Computed values

| formula | space group | system | functional | remark | result | experimental value |
|---|---|---|---|---|---|---|
| alpha-cadmium diphosphide | - | temperature: 300 | Boltzmann equation in r2SCAN+rVV10 | - | average κ_lat (r2SCAN+vdW, 300 K) 9 W m-1 K-1; worst-direction phonon thermal conductivity kph at 300 K (Boltzmann transport, r2SCAN) 8.48 W m-1 K-1; max-to-min anisotropy ratio of the phonon thermal conductivity at 300 K from r²SCAN BTE calculations 1.14; r2SCAN BTE mode-averaged phonon linewidth normalized by frequency at 300 K 1.00 %; fractional contribution of intermode tunnelling to κph at T = 300 K from the phonon Boltzmann equation in r2SCAN 1.00 % | CdP2 (P43212): thermal conductivity = 15 W/(m K) (single crystal, 300 K) |
| zircon-type scandium phosphate | No. 141 | temperature: 300 | Boltzmann equation in r2SCAN+rVV10 | - | average κ_lat (r2SCAN+vdW, 300 K) 18.4 W m-1 K-1; worst-direction phonon thermal conductivity kph at 300 K (Boltzmann transport, r2SCAN) 15.61 W m-1 K-1; max-to-min anisotropy ratio of the phonon thermal conductivity at 300 K from r²SCAN BTE calculations 1.53; r2SCAN BTE mode-averaged phonon linewidth normalized by frequency at 300 K 1.10 %; fractional contribution of intermode tunnelling to κph at T = 300 K from the phonon Boltzmann equation in r2SCAN 3.50 % | - |
| CaGd2Te4 | C2/m | temperature: 300 | Boltzmann equation in r2SCAN+rVV10 | without scattering by spins | average κ_lat (r2SCAN+vdW, 300 K) 2.86 W m-1 K-1; worst-direction phonon thermal conductivity kph at 300 K (Boltzmann transport, r2SCAN) 1.93 W m-1 K-1; max-to-min anisotropy ratio of the phonon thermal conductivity at 300 K from r²SCAN BTE calculations 2.08 | - |
| zinc-blende aluminum phosphide | - | temperature: 300 | Boltzmann equation in r2SCAN+rVV10 | - | average κ_lat (r2SCAN+vdW, 300 K) 105.7 W m-1 K-1; worst-direction phonon thermal conductivity kph at 300 K (Boltzmann transport, r2SCAN) 105.71 W m-1 K-1; max-to-min anisotropy ratio of the phonon thermal conductivity at 300 K from r²SCAN BTE calculations 1.00; r2SCAN BTE mode-averaged phonon linewidth normalized by frequency at 300 K 0.30 %; fractional contribution of intermode tunnelling to κph at T = 300 K from the phonon Boltzmann equation in r2SCAN 0.00 % | thermal conductivity = 92 W/(m K) (cubic) |
| Mg2Li2NaKSi2S8 | No. 81 | temperature: 300 | Boltzmann equation in r2SCAN+rVV10 | - | average κ_lat (r2SCAN+vdW, 300 K) 1.31 W m-1 K-1; worst-direction phonon thermal conductivity kph at 300 K (Boltzmann transport, r2SCAN) 0.81 W m-1 K-1; max-to-min anisotropy ratio of the phonon thermal conductivity at 300 K from r²SCAN BTE calculations 1.92; r2SCAN BTE mode-averaged phonon linewidth normalized by frequency at 300 K 4.90 %; fractional contribution of intermode tunnelling to κph at T = 300 K from the phonon Boltzmann equation in r2SCAN 30.00 % | - |